Q: What does r2SCAN give for TiSrSb (space group #139) (+1% (110) biaxial strain)?
A: The a is 4.398 Å, the unit-cell parameter c is 17.46 Å, the calculated density is 5.061 g/cm3, the ⟨dNN⟩ is 3.029 Å, the shortest center-to-vertex distance in the Sb coordination polyhedron is 2.918 Å and the longest Sb–X distance (X = first-shell neighbor) is 3.290 Å.

Task: estimate the r2SCAN result for YTaAs (space group I4/mmm).
Answer: a 3.994 Å, unit-cell parameter c 15.36 Å, calculated density 9.349 g/cm3, ⟨dNN⟩ 2.831 Å and average distance between Ta and its 8 nearest neighbours 2.805 Å

Q: What does r2SCAN give for WMoO6 (space group P4/nmm)?
A: The a is 5.294 Å, the unit-cell parameter c is 8.039 Å, the calculated density is 5.538 g/cm3 and the ⟨dNN⟩ is 1.813 Å.

Q: What does r2SCAN+rVV10 give for Cu2SrO2 (space group #141)?
A: The a is 5.411 Å and the unit-cell parameter c is 9.798 Å.
When it is measured, a = 5.48 Å (single crystal, X-ray diffraction).

Q: What does r2SCAN give for TaTiO4 (space group #119) (+1.6% (001) biaxial strain)?
A: The a is 3.973 Å, the unit-cell parameter c is 9.648 Å, the calculated density is 6.385 g/cm3, the ⟨dNN⟩ is 1.998 Å, the shortest center-to-vertex distance in the Ta coordination polyhedron is 1.973 Å and the longest Ta–X distance (X = first-shell neighbor) is 2.018 Å.

Task: estimate the r2SCAN result for the point defect N(O) (4-fold site) in TiZr3O8 (space group #215) (with 3.12% nitrogen).
Answer: a 5.083 Å, ⟨dNN⟩ at the dopant site 1.881 Å and per-atom volume change ΔV/V0 0.347 %

Q: What does rVV10 give for the point defect Pb(In) in Bi2In2Se5 (space group #164) (on 1 of 14 sublattice sites)?
A: The a is 4.245 Å, the unit-cell parameter c is 16.66 Å and the per-atom volume change ΔV/V0 is 1.371 %.

Q: What does rVV10 give for Hf3Si2 (space group #127)?
A: The a is 7.056 Å and the unit-cell parameter c is 3.670 Å.
In the lab, it shows a = 6.988, c = 3.675 Å (X-ray diffraction).